Computed values

r2SCAN meta-GGA gives AlCu2SrSe4 (I-42m) an electronic DOS at the Fermi energy of 0.45 per eV per atom. r2SCAN+rVV10 shifted to the HSE06 gap gives BiCdSrI (R-3m) a RI at 589 nm (polarization ⊥ c) of 3.16 and a refractive index n_c at 589 nm of 3.28. DFT-LDA predicts that ordered Cd0.5Zn0.5S0.75Se0.25 (Cmm2) has a direction-averaged hole mass m_h (harmonic mean) of 0.255 m_0, a Voigt–Reuss–Hill shear modulus of 24.86 GPa, a Hill Young's modulus E_H of 66.82 GPa, a VRH Poisson's ratio of 0.344 and a polycrystalline longitudinal elastic wave velocity v_l of 4.583 km/s. r2SCAN+rVV10 gives BiY6As3P2 (C2/m) a Bi-site V_zz of 5.33 ×10²¹ V/m², a (V_xx − V_yy)/V_zz at the Bi site of 0.75, a Bi quadrupolar coupling magnitude of 54.4 MHz, a highest ν_NQR(Bi) of 8.65 MHz, a P-site V_zz of -0.31 ×10²¹ V/m² and a (V_xx − V_yy)/V_zz at the P site of 0.28. GAM gives PdV3N (Pm-3m) an E_form of -0.28 eV atom⁻¹. v2-sregTM gives Al2Co3 (R-3m) a net magnetic moment μ of 0.60 μB/atom. r2SCAN meta-GGA predicts that K4IBrCl2F4 (Amm2) (-4.5% biaxial strain in the (001) plane) has a lowest optical phonon frequency at Γ (imaginary shown as negative) of 46.13 cm-1, a ⟨ε_∞⟩ of 2.507 and a static refractive index n(0) averaged over directions of 1.583. r2SCAN+rVV10 gives TlGdSiSe4 (P21) a calculated smallest valence-to-conduction band separation at the same k-point of 2.38 eV and a calculated fundamental gap including spin–orbit effects of 2.08 eV. r2SCAN meta-GGA gives alpha-Cu2BaSe2 a cell volume per atom of 21.7 Å³ per atom. When it is measured, the volume is 21.75 Å³/atom (diffraction). DFT (PBEsol) predicts that Al4Pt (I4/mmm) has an E_form of -0.39 eV atom⁻¹. r2SCAN+rVV10 gives a film of AgAlO2(10-10) [P63/mmc] on BaSnO3(110) [Pm-3m] a work of separation of 0.946 J m-2, a minimum atom–atom distance between film and substrate of 1.96 angstrom and an interfacial dipole shift of 0.776 eV. r2SCAN meta-GGA gives the CuNdSi(0001) surface (P63/mmc) (CuSi termination above Nd) a workfunction of 5.04 eV. r2SCAN meta-GGA gives PtU (Cmcm) an E_form of -0.84 eV atom⁻¹. HSE06 hybrid DFT gives the Ag 3d5/2 core level of Ag3PO4 (P-43n) a core-level-to-VBM binding energy difference of 364.52 eV. r2SCAN meta-GGA predicts that the Zn2AgMg8(100) surface (C2/m) (MgZn termination above Mg) has a mean in-plane tensile surface stress of 0.5 N/m. r2SCAN meta-GGA gives Cu3Si (Fm-3m) a plasma energy ħω_p of 7.89 eV, a Fermi velocity v_F (rms) of 11.3 ×10⁵ m/s and a product of resistivity and mean free path of 8.97 ×10⁻¹⁶ Ω m².